1. Ti3HfCN3 (P4mm): GFN1-xTB (tight binding) K_0 226 GPa
2. perovskite KMgF3 (Pm-3m): PET-OMAD-S (machine-learned potential) K_0 72 GPa; vs measured: bulk modulus 71.2 GPa (cubic perovskite, high-pressure synchrotron powder x-ray diffraction)
3. Zr3Be4Si2 (zirconium beryllium silicide) (P-62m): DFT-r2SCAN K_0 137 GPa
4. Cr-Tc-Al compound CrTcAl2 (Fm-3m): DFT-r2SCAN K_0 161 GPa
5. Cs2Ag3InSe4 (cesium silver indium selenide) (P42/nnm): r2SCAN+rVV10 K_0 29 GPa
6. NaLiTiMoO6 (R3): PET-MAD-S 1.6+D3(BJ) (machine-learned potential) K_0 99 GPa
7. rock-salt BaS (Fm-3m): DFT-PBEsol K_0 47 GPa; vs measured: bulk modulus 55.6 GPa
8. ZnAl2Se4 (I-4): DFT-PBEsol K_0 43 GPa; vs measured: bulk modulus 43.7 GPa (defect chalcopyrite, second-order Birch-Murnaghan fit, high-pressure X-ray diffraction)
9. Nb2HfCN2 (I4/mmm): DFT-PBEsol K_0 308 GPa
10. Ge2SiC (P-4m2), uniaxial strain ∥ [001]: -3%: DFT-PBEsol K_0 118 GPa
11. Li-Pd-Sn compound LiPd2Sn (Fm-3m): PET-OMAD-S (machine-learned potential) K_0 116 GPa
12. Lu2Cd3S6 (C2/m): r2SCAN+rVV10 K_0 62 GPa
13. Cu3Au-type HfIr3: DFT-PBE K_0 279 GPa; vs measured: bulk modulus 279 GPa (powder, high-pressure X-ray diffraction)
14. cubic RbPbCl3: DFT-r2SCAN K_0 24 GPa
15. Fe-Co-Ni compound Fe2CoNi (P2/m): PET-OMat-S (machine-learned potential) K_0 181 GPa
16. Tl2Hg3S4 (C2): r2SCAN+rVV10 K_0 21 GPa